Computed values

strontium gallium germanide SrGaGe2 in P-3m1, no. 164 | r²SCAN | plasma frequency 1.98 eV | rms Fermi velocity 5.33 ×10⁵ m/s | resistivity times mean free path 73.3 ×10⁻¹⁶ Ω m² | lowest plasma frequency 1.42 eV | highest plasma frequency 2.20 eV | resistivity times mean free path along best axis 59.6 ×10⁻¹⁶ Ω m²
Te2SO7 in Pmn21 | r²SCAN+rVV10 | shear modulus 24.7 GPa | Young's modulus 62.6 GPa | Poisson ratio 0.27 | density 4.85 g/cm³ | hydrostatic bulk modulus 38.1 GPa | universal anisotropy index 0.84 [measured: density = 4.61 g/cm³ (calculated from X-ray cell)]
samarium nickel aluminum sulfide Sm3NiAlS7 in P6_3, no. 173, T = 600 K | r²SCAN | median free path (heat carriers) 18 nm | median speed (heat carriers) 2.3 km/s | median lifetime (heat carriers) 6.5 ps
K2Re3S6 in C2/c | r²SCAN | electron mass (at 2° from the normal to the bc plane) 1.3 m_e | electron mass (at 2° from c) 1.9 m_e | electron mass (along b) 4.7 m_e
ordered Mg0.5Hg0.5S in Cm, no. 8 | PET-OMAD-S (machine-learned potential) (remark: without LO-TO splitting) | highest zone-center phonon 340 cm-1
S in P21/c, -1.2% uniaxial strain along [001] | HSE06+D3 | volume 28 Å³/atom [measured: unstrained S (Fddd): volume = 25.76 Å³/atom (298 K, diffraction)]
AgHg3SbO6 in R-3c, no. 167 | r²SCAN | bulk over shear modulus 2.09 | longitudinal sound speed 3.04 km/s | transverse sound speed 1.64 km/s | mean sound speed 1.83 km/s | Debye temperature 219 K | minimum lattice thermal conductivity 0.57 W/(m K)
vanadium tungsten oxide V2WO8 in Cm, no. 8, vanadium self-interstitial | HSE06 | transition level above valence band (+5/+4) 1.56 eV | transition level below conduction band (+5/+4) 1.11 eV
MgTl2Po2 in Ibam | r²SCAN+rVV10 | nearest neighbours (Mg–Po) 2.90 Å | nearest neighbours (Tl–Po) 3.36 Å
Bi2S3 in R-3m, holes | r²SCAN with spin–orbit coupling (remark: The undoped crystal's own electrons and holes change the coefficient by 10 μV/K or more up to 10¹⁹ per cm³ at 600 K and up to 10²⁰ at 900 K, and the second set's often at heavier doping and lower temperature too. Those values, of which some even have their sign reversed, hang on the gap, and on giving electrons and holes the same relaxation time. r2SCAN usually makes a gap too narrow. HSE06 gives these bands a gap of 0.61 eV) | highest power factor over relaxation time (300 K) 25 ×10¹⁰ W/(m K² s) | highest power factor over relaxation time (600 K) 57 ×10¹⁰ W/(m K² s) | highest power factor over relaxation time (900 K) 84 ×10¹⁰ W/(m K² s)
intermetallic Ti2NiIr in Fm-3m, no. 225 | r²SCAN | states at the Fermi level 0.87 per eV per atom
Dy4SnTe3 in I4/mmm | r²SCAN+rVV10 | formation energy -1.5 eV/atom